DFT results

orthorhombic Eu₂InSbO₇ (Imma) by r2SCAN shifted to the HSE06 gap -> calculated offset of the absorption onset above the band gap 0.18 eV, direct absorption onset at α = 10 μm⁻¹ 3.13 eV, absorption coefficient at 589 nm from direct transitions 0.00 per μm, ideal solar conversion efficiency of a 0.5 micron thick PV cell without phonon-assisted absorption 6.6 %
NaTlNpF6 (P-31c) by r2SCAN+U -> net spin moment 0.3 μB per atom
zinc-blende BN(100)/CoAl₂O₄(100) interface by r2SCAN+rVV10 with HSE06 band edges -> ΔE_v (film relative to the substrate) 0.47 eV, ΔE_c (film relative to the substrate) 1.17 eV
tetragonal Ga₄SnSb₂Te (I4̄2m) by HSE06 with spin–orbit coupling -> intrinsic σ/τ at 600 K 0.0056 ×10¹⁸ per Ω m s, intrinsic σ/τ at 900 K 0.094 ×10¹⁸ per Ω m s
orthorhombic LiMgN by r²SCAN -> calculated E_g (direct) 2.943 eV; vs measured: LiMgN (alloy, Fm-3m): band gap = 3.2 eV (photoacoustic spectroscopy)
orthorhombic Sr₂TaO₃N (Cmcm) by r2SCAN with spin–orbit coupling -> intrinsic Seebeck coefficient at 900 K -240 μV/K
monoclinic CaHf(PO₄)₂ (C2/m) by r²SCAN -> average electron effective mass 1.50 m0
LaY2P3 (P-3m1) by r²SCAN -> C11 155 GPa, C12 42.5 GPa, C13 54.6 GPa, C33 147 GPa, C44 68.9 GPa, C14 16.7 GPa